Calculated properties

compound	space group	system	theory	remark	result	lab value
tetragonal dinickel boride (Ni2B)	I4/mcm	shear strain of +2.25% between the [001] and [100] directions	SCAN+rVV10	-	electronic density of states near the Fermi level (within about 0.2 eV) 0.576 states/eV per atom	-
cubic scandia	-	substitutional magnesium impurity at the scandium site neighboring a vacancy on the scandium sublattice	HSE06	-	acceptor ionization energy (0/1-) 1.39 eV; acceptor level (0/1-) below Ec 4.30 eV	-
rhombohedral YBiCr2O6	R3	-	r2SCAN+U	-	EFG tensor eigenvalue Vzz for Y 8.50 ×10²¹ V/m²; EFG asymmetry parameter η at the Y site 0.00; EFG tensor eigenvalue Vzz for Bi 6.78 ×10²¹ V/m²; EFG asymmetry parameter η at the Bi site 0.00; magnitude of the Bi quadrupole coupling constant 69.2 MHz; highest zero-field quadrupole resonance frequency of the Bi nuclei 11.5 MHz	-
monoclinic germania (GeO2)	C2/c	-	r2SCAN shifted to the HSE06 gap	-	RI (long-wavelength limit) 1.51; ε∞ 2.27; 589 nm refractive index 1.52; long-wavelength birefringence 0.015; optical anisotropy Δn (589 nm) 0.016; Abbe number (νd) 50	GeO2 (P42/mnm): electronic permittivity = 4.4 (along c); GeO2 (amorphous): refractive index = 1.61 (at 587.1 nm); GeO2 (hexagonal, P3121): size of the birefringence = 0.04
cubic scandium dodecaboride	-	-	r²SCAN	-	absorptive part of the interband relative permittivity at 0.5 eV 6.7; absorptive part of the interband relative permittivity at 0.75 eV 7.0; absorptive part of the interband relative permittivity at 1 eV 5.3; absorptive part of the interband relative permittivity at 1.25 eV 2.2; absorptive part of the interband relative permittivity at 1.5 eV 1.1; absorptive part of the interband relative permittivity at 2 eV 6.1	-
hexagonal CaNb3O6	P6_322	-	r²SCAN	-	theoretical density 5.13 g/cm³; signed distance to the hull of all other phases (positive above) 48 meV atom⁻¹; energy of cohesion 6.69 eV/atom; DOS(EF) 0.30 per eV per atom	-
Fm-3m BaS(100) on I-42d CuPN2(101)	-	-	r2SCAN+rVV10	-	work of separation 1.55 J m⁻²; shortest interatomic distance across the interface 2.17 Å; potential step due to the interface dipole -1.07 eV	-
tetragonal Ca3UAs4	I4/mmm	-	r2SCAN+rVV10	-	volume 25.1 Å^3/atom	-
tetragonal La2RuInC	P4/mmm	-	r²SCAN	-	electronic density of states at the Fermi level N(EF) 0.49 per eV per atom	-
monoclinic ZnSb2SeSCl2	Cm	-	r²SCAN	-	enthalpy of formation -0.60 eV/atom	-
monoclinic Ba8Mg2In	C2/m	-	r²SCAN	-	magnetic moment 0.25 μB/atom	-
trigonal KFe3Mo2O11	P321	-	r2SCAN+U	-	net magnetization μ₀M with unconstrained spin directions 0.00 T; net magnetic moment per magnetic atom with unconstrained spin directions 0.00 μ_B	-
MnCo2InN	P4/mmm	-	r²SCAN	metallic, and in good metals electrons carry most of the heat	Pugh ratio (K/G) 2.12; longitudinal sound velocity 5.85 km s⁻¹; shear-wave speed cs 3.15 km s⁻¹; Debye velocity 3.52 km s⁻¹; Debye characteristic temperature 460 K; lower limit of lattice thermal conductivity 1.3 W/m-K	-
monoclinic Y2FeCrO6(10-1)	P2_1/c	top layer O, then 2 O and Y, from the bulk band edges	r2SCAN+U	-	surface ionization potential 4.80 eV	-
trigonal hafnium diselenide (HfSe2)	P-3m1	-	AMSET without the carriers' screening of phonons (r2SCAN's bands fitted to HSE06's, with spin-orbit coupling)	-	ratio of POP to total scattering rate for electrons in the pristine crystal at T = 600 K 96 %; n-type power factor anisotropy at 600 K (AMSET, best-axis peak over worst-axis value at the same doping) 47.6; maximum n-type power factor along the best axis at 600 K (AMSET) 42.3 μW/(cm K²); electron conductivity σn at 600 K (10¹⁹ electrons/cm³, AMSET) 23 S/cm; electron mobility at n = 10¹⁹ cm⁻³ and 600 K (AMSET) 14 cm²/(V s)	-
monoclinic Na2Ag2MnCl6	C2/m	-	r2SCAN+U+rVV10	-	mh* (10° from c*) 1.5 mₑ; hole effective mass along the b axis 1.5 mₑ; hole effective mass at 10° from the a axis 13 mₑ	-
orthorhombic KBeCrTe3	Cmcm	-	r2SCAN+rVV10	-	EFG tensor eigenvalue Vzz for K 0.52 ×10²¹ V/m²; EFG asymmetry parameter η at the K site 0.88; magnitude of the K quadrupole coupling constant 0.755 MHz; highest zero-field quadrupole resonance frequency of the K nuclei 0.423 MHz; EFG tensor eigenvalue Vzz for Be 0.16 ×10²¹ V/m²; EFG asymmetry parameter η at the Be site 0.70	-
trigonal Ta2Ti2CN	P3m1	-	SOGGA	-	calculated VBM–CBM gap 0.00 eV	-
tetragonal Hg2SnSiP4	I-4	-	r²SCAN	-	shear modulus 37 GPa; E 96 GPa	-
monoclinic Nb3Mo7	C2/m	-	r²SCAN	-	avg. Bader charge (Nb) 0.64 e; avg. Bader charge (Mo) -0.27 e	-
rhombohedral Sc2HfN	R-3m	-	r²SCAN	the magnetic order is undecided	largest atom-resolved magnetic moment 0.46 μ_B; μ0M 0.00 T; unsigned degree of spin polarisation at EF 0.00 %; energy gain of the FM state over the most stable alternative spin configuration -2 meV per magnetic atom	-
amorphous O71.43Ta28.57	-	substitutional germanium impurity at the tantalum site, mean across sites	HSE06	this method missed its lab check; a learned potential made the glass; often inside a band	vertical level position in the gap measured from EV, charge change -2 to -3 4.83 eV; vertical charge transition level below the CBM, charge -2 to -3 0.06 eV	-
Ba(PF6)2	P1	-	r2SCAN+rVV10	-	elastic constant C24 -1.6 GPa; elastic constant C25 -3.9 GPa; elastic constant C26 0.1 GPa; elastic constant C34 0.8 GPa; elastic constant C35 1.4 GPa; elastic constant C36 0.9 GPa	-
cubic CoAl2S4	Fd-3m	-	r²SCAN	-	calculated minimum direct band gap 1.27 eV	-